Calculated properties

When tetragonal YHf2Pt2 (space group I4/mmm) is calculated with r2SCAN, the field gradient Vzz (Y) is 2.90 ×10²¹ V/m², the field gradient's asymmetry (Y) is 0.00 and the field gradient's asymmetry (Hf) is 0.00.

When monoclinic VFe5S8 (space group Pm) is calculated with r2SCAN, the density is 4.488 g/cm³, the mean distance to the nearest neighbour is 2.198 Å, the lattice constant a is 8.714 Å, the lattice constant b is 3.218 Å, the lattice constant c is 8.795 Å and the β of the conventional cell is 118.4 °.

We ran DD-RSH-CAM on O vacancy in YScO3 (space group Pnma) (site 8d at 0.19 0.57 0.69) (remark: further charges may be stable) and found that its transition level above valence band (+2/+1) is 4.08 eV, its transition level below conduction band (+2/+1) is 3.66 eV, its transition level above valence band (+1/0) is 4.88 eV, its transition level below conduction band (+1/0) is 2.85 eV, its transition level above valence band (0/-1) is 6.44 eV and its transition level below conduction band (0/-1) is 1.30 eV.

We ran r2SCAN on La2AgIrO6 (space group R-3) and found that its energy above hull is 62 meV/atom, its cohesive energy is 5.66 eV/atom, its density is 8.10 g/cm³ and its formation energy with spin-orbit coupling is -2.176 eV/atom.

When the hexagonal Ta2AlC(0001)/hexagonal Hf(0001) interface is calculated with r2SCAN+rVV10, the work of separation is 5.00 J/m², the shortest distance across is 3.03 Å and the contact potential is 0.40 eV.

When orthorhombic La3IrAg2 (space group Cmmm) is calculated with r2SCAN, the mean Bader charge (La) is 1.32 e, the mean Bader charge (Ir) is -1.92 e and the mean Bader charge (Ag) is -1.02 e.

When CrVI4 (space group P-1) is calculated with HSE06, the calculated least direct gap is 2.21 eV and the calculated band gap with spin-orbit coupling is 2.16 eV.

We ran r2SCAN on the (11-20) surface of VFe4AlSi2 (space group R-3m) (3.9 Å film) (remark: doubtful) and found that its work function is 4.57 eV.

When hexagonal GdRu2 (space group P6_3/mmc) is calculated with r2SCAN, the width of hyperbolic range is 0.00 eV and the mean interband ε2 from 800 to 2500 nm is 54.

We ran r2SCAN on triclinic Ca2Zr3O8 (space group P-1) and found that its formation energy is -3.55 eV per atom.

In experiments on UPt (Cmcm), the volume is 21.93 Å³/atom (diffraction). When orthorhombic UPt (space group Cmcm) is calculated with r2SCAN, the volume is 22.9 Å³ per atom.

When a (10-10) slab of hexagonal SrYPd4In2 (space group P-6m2) (a half layer of In termination above YPd2) is calculated with r2SCAN, the work function is 3.96 eV.

When holes in TiO(SO4) (space group Pnma) is calculated with r2SCAN + spin-orbit coupling, the Seebeck coefficient at 300 K (doping 1e+18 per cm³) is 692 μV/K, the Seebeck coefficient at 300 K (doping 1e+19 per cm³) is 493 μV/K, the Seebeck coefficient at 300 K (doping 1e+20 per cm³) is 295 μV/K and the Seebeck coefficient at 300 K (doping 1e+21 per cm³) is 98 μV/K.

When trigonal In2GaTeSe2 (space group P3m1) (+1.6% uniaxial strain parallel to [11-20]) is calculated with rVV10 (remark: without LO-TO splitting), the highest zone-center phonon frequency is 237 cm⁻¹.

When trigonal K2Ca7 (space group P-3m1) is calculated with HSE06, the calculated band gap is 0.00 eV.

When orthorhombic Hf2TiFe (space group Imm2) is calculated with r2SCAN, the plasma frequency is 2.75 eV, the rms Fermi velocity is 2.67 ×10⁵ m/s, the resistivity times mean free path is 19.4 ×10⁻¹⁶ Ω m², the lowest plasma frequency is 2.08 eV, the highest plasma frequency is 3.70 eV and the resistivity times mean free path along best axis is 11.3 ×10⁻¹⁶ Ω m².

When trigonal PbGe3Si8 (space group P3m1) is calculated with r2SCAN (remark: metallic, and in good metals electrons carry most of the heat; the lattice part leaves out scattering by electrons, so may be too high), the lowest optical phonon at the zone centre (negative if imaginary) is 39.51 cm⁻¹ and the mean lattice thermal conductivity at 300 K with a single isotope of each element is 31.33 W/(m K).

When CoTiWO6 (space group P-31c) is calculated with r2SCAN+U, the mean Bader charge (Co) is 1.51 e, the mean Bader charge (Ti) is 2.37 e, the mean Bader charge (W) is 3.19 e and the mean Bader charge (O) is -1.18 e.

We ran r2SCAN on orthorhombic Ba4Ir3O10 (space group Cmce) and found that its spin polarisation of current is -100 %.

When monoclinic Sr3CaS2Cl4 (space group Pm) is calculated with HSE06+D3(BJ), the hole mass (harmonic mean over directions) is 1.101 m_e, the shear modulus (Hill average) is 14.76 GPa, the Young's modulus (Hill average) is 37.58 GPa, the highest zone-centre vibration of the computed cell is 260.3 cm⁻¹, the energy of mixing from Ca2SCl2 and Sr2SCl2 in the R-3m structure is 5.845 meV/atom and the Poisson's ratio (Hill average) is 0.273.

When CdTiWO6 (space group P312) is calculated with HSE06, the lowest optical phonon at the zone centre (negative if imaginary) is -111.5 cm⁻¹.

When orthorhombic Ta2ZrSi6 (space group C222) is calculated with TPSS, the density of states within about 0.2 eV of the Fermi level is 0.214 states/eV per atom.

When cubic plutonium hexaboride (space group Pm-3m) is calculated with r2SCAN, the interband ε2 (3 eV) is 7.0 and the interband ε2 (5 eV) is 8.9.

We ran rev-vdW-DF2 on an Ag-on-Ti substitution in CsCl-type TiRu (site fraction 1/16) and found that its density of states within about 0.4 eV of the Fermi level is 0.358 states/eV per atom.